Q: What does r2SCAN give for tetragonal Sn$_2$Ni$_9$Ta in #123?
A: The calculated bandgap energy is 0.0 eV.

Q: What does r2SCAN give for monoclinic RuTe$_2$O$_6$ in #14 (T = 600 K)?
A: The median phonon MFP for thermal transport is 18 nm, the median heat-carrier speed is 2.1 km s⁻¹ and the median lifetime of the phonons responsible for heat conduction is 7.6 ps.

Q: What does PBEsol give for rhombohedral Sn$_2$NaAgI$_6$ in #146 (remark: without LO-TO splitting)?
A: The highest-frequency Γ mode without LO–TO splitting is 141 cm⁻¹.

Q: What does HSE06 give for a (100)-oriented monoclinic Ni$_2$TiHf surface in #11 (slab thickness = 14.2 Å)?
A: The WF is 4.1 eV.

Task: estimate the r2SCAN result for orthorhombic CrMg$_3$H$_7$ in #63.
Answer: electron occupation of the 3d subshell per chromium atom 5.9, Cr 3d-band center vs. E$_F$ (occupied states) -1.90 eV, electron occupation of the 1s subshell per hydrogen atom 1.4 and H 1s-band center vs. E$_F$ (occupied states) -5.08 eV

Task: estimate the r2SCAN result for NASICON-type sodium dizirconium tris(phosphate).
Answer: average Na vibrational frequency ω$_{av}$ 130 cm⁻¹, average Zr vibrational frequency ω$_{av}$ 234 cm⁻¹, average P vibrational frequency ω$_{av}$ 655 cm⁻¹ and average O vibrational frequency ω$_{av}$ 499 cm⁻¹

Q: What does r2SCAN+U give for cubic rubidium trichloromanganate?
A: The electron band mass is 0.86 m₀.

Task: estimate the SG4 result for Pt substituting for Mg in trirutile magnesium ditantalate (1 out of 4).
Answer: substitution energy 7.0 eV

Q: What does HSE06 give for monoclinic Al$_5$Sc$_4$YLa$_5$SiO$_{23}$N in #5?
A: The average volume per atom is 13 A^3/atom.

Q: What does r2SCAN+rVV10 give for SiBaBO$_x$ glass (Si:Ba:B = 74:15:11) (remark: a learned potential made the glass; this method failed its lab check; its conductivities tend to be low)?
A: The Allen-Feldman thermal conductivity at 100 K is 0.381 W/m·K, the Allen-Feldman thermal conductivity at 150 K is 0.516 W/m·K, the Allen-Feldman thermal conductivity at 200 K is 0.611 W/m·K, the Allen-Feldman thermal conductivity at 250 K is 0.681 W/m·K, the Allen-Feldman thermal conductivity at 400 K is 0.807 W/m·K and the Allen-Feldman thermal conductivity at 500 K is 0.854 W/m·K.

Q: What does r2SCAN+rVV10 give for rhombohedral YbNaS$_2$ in #166?
A: The bulk modulus B is 51 GPa.

Q: What does r2SCAN give for orthorhombic PtRh$_5$W$_2$ in #38?
A: The calculated bandgap energy is 0.0 eV.

Q: What does r2SCAN give for Li3In(PO4)2 in C2/m?
A: The calculated direct band gap is 4.61 eV.

Task: estimate the PET-OMat-S (machine-learned potential) result for rhombohedral Hg$_4$Se$_3$Te in #160.
Answer: lowest Γ-point phonon frequency excluding acoustic modes (imaginary reported as negative) 17.70 cm⁻¹

In the lab, unstrained CaTe (Fm-3m) shows a volume of 31.93 Å³/atom (diffraction).
Q: What does vdW-DF-cx give for B1 calcium monotelluride (ε$_{biax}$ = +1.5% in the (110) plane)?
A: The average volume per atom is 32 A^3/atom.

Q: What does r2SCAN+D3(BJ) give for a 2D form of monoclinic ReW$_2$S$_6$ in #8 (1-layer)?
A: The cleaving energy is 0.5 J m-2.